DFT results

Within DFT-HSE06, sodium manganese phosphide (NaMnP) (space group P4/nmm) is found to have a computed Eg of 1.68 eV. hafnium tungsten carbide (HfWC2) (space group P6_3/mmc) was studied in DFT-r2SCAN, where its computed Eg equals 0.00 eV. sodium rhodium fluoride (NaRhF4) (space group Cmmm) was studied in DFT-HSE06, where its computed Eg equals 3.35 eV. Within DFT-HSE06, AgTiO(BO3) (space group P6_3) is found to have a computed Eg of 4.17 eV. magnesium zinc selenide (MgZnSe2) (space group I-42d) was studied in r²SCANh, where its computed Eg equals 3.17 eV. Within r²SCANh, BaHfN2 (space group P4/nmm) is found to have a computed Eg of 2.33 eV. Experiment gives it a band gap of 2.17 eV (polycrystal, optical absorption edge). Within HSE06@PBE, wurtzite MgTe (space group P6_3mc) (under biaxial strain of +0.8% in the (11-20) plane) is found to have a computed Eg of 3.05 eV. As measured, unstrained MgTe (β, wurtzite, P63mc) has a band gap of 3.49 eV (direct). magnesium cadmium iodide (MgCd2I6) (space group P-31m) was studied in DD-RSH-CAM with spin-orbit coupling, where its computed Eg equals 4.06 eV. TiGe2O6 (001) (space group C2) (17.6 Å thick film) was studied in revTPSS, where its computed Eg equals 4.16 eV. zinc-blende ZnO (+1% uniaxial strain parallel to [001]) was studied in GW (G0W0 from PBE), where its computed Eg equals 1.80 eV. Experiment gives unstrained ZnO (zinc blende, F-43m) a band gap of 3.27 eV. calcium thorium iodide (CaThI6) (space group P-31c) was studied in DFT-HSE06, where its computed Eg equals 3.88 eV. SiSn (space group P-6m2) was studied in GW (G0W0 from PBE), where its computed Eg equals 0.50 eV. Within HSE06@PBE, β-cristobalite SiO2 (space group I-42d) is found to have a computed Eg of 7.72 eV. Experimentally, SiO2 (amorphous, fused silica) has a band gap of 9.0 eV (298 K). Within DFT-r2SCAN, LaYB2N2 (space group Amm2) is found to have a computed Eg of 0.00 eV. D022 TaAl3 (space group I4/mmm) (-1% uniaxial strain along [001]) was studied in DFT (LDA), where its computed Eg equals 0.00 eV. Measurements on unstrained TaAl3 (I4/mmm) find a band gap of 0 eV (metallic, no gap). fluorite-type SrCl2 (-4.5% [111] uniaxial strain, lateral dimensions fixed) was studied in DFT-r2SCAN, where its computed Eg equals 5.98 eV. As measured, unstrained SrCl2 (Fm-3m) has a band gap of 7.5 eV. Al3Ga3As2P4 (space group Cm) was studied in r²SCAN+D3(BJ), where its computed Eg equals 1.69 eV. Within DFT (LDA), indium gallium nitride (InGaN2) (space group R3m) (+1.2% uniaxial strain parallel to [0001]) is found to have a computed Eg of 0.20 eV. When In0.5Ga0.5N (alloy, wurtzite, P63mc) is measured, the band gap is 1.75 eV (film, 295 K, optical absorption). Within HSE06@PBE, CdCl2-type CdBr2 (space group R-3m) (+2.4% biaxial strain in the (0001) plane) is found to have a computed Eg of 3.59 eV. In the lab, unstrained CdBr2 (R-3m) shows a band gap of 4.5 eV. Within DFT-HSE06, NaGe3P3 (space group Pmc21) is found to have a computed Eg of 1.80 eV. Experimentally, NaGe3P3 (Pmc21) has a band gap of 2.06 eV (powder, diffuse reflectance). Within HSE06+D3, Li2PbHg3Cl12 (space group C2/m) is found to have a computed Eg of 2.41 eV. LiTiPtGa (space group F-43m) (start: HSE06) was studied in GW (G0W0 from HSE06), where its computed Eg equals 1.48 eV. LuAsO4 (space group I4_1/a) was studied in DFT-HSE06, where its computed Eg equals 5.92 eV. Within DD-RSH-CAM with spin-orbit coupling, Zn2GeSiAs4 (space group I-4) is found to have a computed Eg of 1.44 eV.